AlNbTi [#62] by r2SCAN meta-GGA => electrons per atom (filled shells, Ti 3d) 2.8, band centre from the Fermi level (filled shells, Ti 3d) -1.28 eV, electrons per atom (filled shells, Nb 4d) 4.4, band centre from the Fermi level (filled shells, Nb 4d) -1.65 eV, electrons per atom (filled shells, Al 3p) 2.3, band centre from the Fermi level (filled shells, Al 3p) -2.34 eV
NdGeBO5 [#14] by HSE06 hybrid DFT => electronic permittivity 3.24, refractive index 1.80, birefringence 0.022, reflectance below the gap 0.082, electronic polarisability 9.71 Å³ per formula unit
SnCdGe2P3As [#1] by r2SCAN meta-GGA => density 4.910 g/cm³, mean distance to the nearest neighbour 2.423 Å, lattice constant a 6.155 Å, lattice constant b 6.219 Å, lattice constant c 6.291 Å, mean distance from the Sn site to its 4 nearest neighbours 2.677 Å
WO2 (tungsten dioxide) [#136] by r2SCAN+U (remark: One compound that might be among its lowest competing phases, W8O21 (from the Materials Project, space group Pbam, with 116 atoms in its primitive cell), went uncalculated, so the energy above the hull may be too low) => energy above hull 0.0 meV/atom
GaBiSrS4 [#11] by r2SCAN shifted to the HSE06 gap + spin-orbit coupling => calculated onset above band gap 0.13 eV, onset of direct absorption at 10 per μm 2.40 eV, direct absorption at 589 nm 0.00 per μm, efficiency of an ideal solar cell 0.5 μm thick by direct absorption 17.6 %
La2Mo3O12 (lanthanum(III) molybdate) [#15] by HSE06 hybrid DFT => net magnetic moment 0.00 μB/atom
Sr2Pt4Zn5 [Fmmm] by r2SCAN meta-GGA => volume 19.5 Å³/atom
H-type lanthanum disilicate [#2], oxygen monovacancy, Wyckoff position 2i (0.06, 0.98, 0.15) by DD-RSH-CAM (remark: further charges may be stable) => transition level above valence band (-1/-2) 7.64 eV, transition level below conduction band (-1/-2) 0.92 eV
RbGe3TaO9 [#188] by r2SCAN meta-GGA => mean electron effective mass 0.60 m_e
ordered Mg0.5Zn0.5O [#160], temperature: 300, grain: 20 by Boltzmann equation in PET-MAD, on a structure that the potential relaxed and DFT didn't => share of the lattice thermal conductivity that is tunnelling between modes at 300 K by the Boltzmann equation in a learned potential 0.83 %, share of the heat-carrying phonons' scattering that is by four-phonon collisions at 300 K by the Boltzmann equation in a learned potential 5.6 %, free path beyond which half of the heat is carried at 300 K by the Boltzmann equation in a learned potential 54.7 nm, lattice thermal conductivity along a at 300 K by the Boltzmann equation in a learned potential 49.79 W/(m K), lattice thermal conductivity along b at 300 K by the Boltzmann equation in a learned potential 49.79 W/(m K), lattice thermal conductivity along c at 300 K by the Boltzmann equation in a learned potential 28.71 W/(m K)
AlGeP [#156] by r2SCAN meta-GGA => mean phonon frequency (Al) 302 cm-1, mean phonon frequency (Ge) 195 cm-1, mean phonon frequency (P) 301 cm-1
Mg2CdTe3 [Imm2], (010) surface by r2SCAN+rVV10 => surface energy 0.42 J/m2
pentahydrite (MgSO4·5H2O), holes by HSE06 + spin-orbit coupling (remark: The holes are so heavy that they may hop rather than move in bands, which the calculation assumes) => Seebeck coefficient at 600 K (doping 1e+18 per cm³) 845 μV/K, Seebeck coefficient at 600 K (doping 1e+19 per cm³) 647 μV/K, Seebeck coefficient at 600 K (doping 1e+20 per cm³) 448 μV/K, Seebeck coefficient at 600 K (doping 1e+21 per cm³) 250 μV/K
Ga7NP6 [#160] by HSE06 hybrid DFT (remark: doubtful: it includes the strain energy of another functional's geometry) => formation energy -0.40 eV/atom
Ir4Co5 [#139] by r2SCAN meta-GGA => formation energy 0.07 eV/atom
huntite-type yttrium gallium borate by HSE06 hybrid DFT => calculated least direct gap 7.05 eV, calculated band gap with spin-orbit coupling 6.77 eV